[r2SCAN] orthorhombic Sn3Hf5Ba [Cmcm]: average volume per atom = 27.2 Å³ per atom
[PBEsol] B2 AlCo, +2% isotropic strain within the (111) plane: near-Fermi-level density of states (DOS, window half-width ≈ 0.2 eV) = 0.524 states/eV per atom, ⟨v_F⟩ = 2.946 10⁵ m/s, strain-induced change in total energy = 12.11 meV per atom, mean biaxial stress (tension positive) = 8.283 GPa
[r2SCAN+rVV10] monoclinic SnY6Sb2Te3 [C2/m]: optical reflectivity R at 450 nm = 34 %, optical reflectivity R at 550 nm = 34 %, optical reflectivity R at 633 nm = 33 %, optical reflectivity R at 650 nm = 33 %
[WC] tetragonal AlInTiSc [I4/mmm]: magnetization M = 0.34 μB per atom
[SCAN] zircon-type VBiO4: polycrystalline shear modulus G = 36.4 GPa, E (polycrystalline average) = 99.4 GPa, ν_iso = 0.367, elastic stiffness constant C11 = 203 GPa, elastic stiffness constant C12 = 49.5 GPa, elastic stiffness constant C13 = 91.8 GPa
[PBEsol] cubic InCu6O8 [Fm-3m]: calculated band gap = 0.00 eV
[r2SCAN] tetragonal V16Si16As15Te [P4mm]: enthalpy of formation = -0.44 eV per atom
[HSE06] rhombohedral Mn2Mg2S3Se [R3m] (remark: not the ground state): calculated band gap = 2.24 eV
[r2SCAN+U] rhombohedral TaCrMn2O6 [R3], calculated at 300 K: lattice thermal conductivity (k_L) = 6.0 W/mK, phonon thermal conductivity of the isotopically pure crystal = 6.0 W/mK, lattice thermal conductivity κ_L for 100 nm grains = 3.3 W/mK, phonon thermal diffusivity = 2.0 mm²/s, C_V/V = 2.95 MJ/(m³ K), anharmonic phonon linewidth as a percentage of phonon frequency (weighted by heat capacity) = 2.6
[rev-vdW-DF2] β-FeNaO2: enthalpy of formation = -1.62 eV per atom [lab value: formation enthalpy = -698.3 kJ/mol (orthorhombic, 298 K)]
[WC] K2NaYI6 [R3]: calculated band gap = 3.36 eV
[r2SCAN] monoclinic AgB4O6F [C2]: average volume of silver atoms by Bader partitioning = 20.6 Å^3, average volume of boron atoms by Bader partitioning = 1.4 Å^3, average volume of oxygen atoms by Bader partitioning = 15.0 Å^3, average volume of fluorine atoms by Bader partitioning = 16.2 Å^3
[r2SCAN+rVV10 shifted to the HSE06 gap] hexagonal ordered GaSe0.75S0.25 [P63mc]: n_o(589 nm) = 2.82, refractive index n in the crystallographic c direction at λ = 589 nm = 2.89 [lab value: GaSe0.75S0.25 (alloy, P-6m2): refractive index = 2.78 (in the basal plane, 300 K, near-normal reflectance)]
[r2SCAN] monoclinic Al4Na3KTe6 [C2/m]: volumetric mass density = 3.69 g/cm³, energy relative to competing phases = 9 meV per atom, energy of cohesion = 3.12 eV per atom
[SevenNet-l3i5 (machine-learned potential)] orthorhombic WTa2Ge6 [C222]: G_VRH = 53.42 GPa, Hill-averaged Young's modulus = 143.8 GPa, ν (Hill average) = 0.346, v_L (polycrystal) = 4.489 km/s, S-wave velocity of the polycrystalline material = 2.180 km/s, θ_D from elastic constants = 288.8 K
[r2SCAN+rVV10] Y6Si2SbSe3 [C2/m]: lightness in the CIE L*a*b* color space = 65, a* value = 2, CIELAB b* = 1, CIELAB chroma C* = 2
[r2SCAN+U+rVV10] monoclinic Mn5NaBr12 [C2/m]: electron effective mass = 33.00 m0
[r2SCAN+U] orthorhombic KCu3O9S2Cl [Pnma]: ΔE_hull = 0.0 meV per atom, volumetric mass density = 3.55 g/cm³ [lab value: KCu3O9S2Cl (kamchatkite, Pna21): density = 3.58 g/cm³ (calculated from X-ray cell)]
[a dielectric-dependent hybrid with spin–orbit coupling] K0.5Ag0.5NbO3–LaAl0.75In0.25O3 heterointerface, (001) orientation, at the in-plane lattice constant of K0.5Ag0.5NbO3 (remark: this method failed a lab check: barrier for electrons): conduction band lineup (LaAl0.75In0.25O3 measured from K0.5Ag0.5NbO3) = 3.130 eV
[HSE06] hexagonal Nb2Si [P63/mmc]: calculated band gap = 0.00 eV
[r2SCAN+U shifted to the HSE06 gap] monoclinic FeMnLa2O6 [C2/m]: n_∞ = 2.28, high-frequency dielectric constant = 5.18, refractive index n (λ = 589 nm) = 2.39, birefringence in the long-wavelength limit = 0.107, birefringence (λ = 589 nm) = 0.108, direct optical absorption onset E_onset at 1 μm⁻¹ = 2.69 eV
[r2SCAN with HSE06's shift] amorphous Sb34P14Te52 (remark: a learned potential made the glass): n(1550 nm) = 4.937
[r2SCAN] monoclinic InAgBa2 [P21/m]: bulk modulus K = 23 GPa
[r2SCAN] monoclinic Sn2OF5 [C2/m]: electron occupation of the 2p subshell per fluorine atom = 5.6, mean energy of the filled fluorine 2p states measured from the valence band edge = -3.80 eV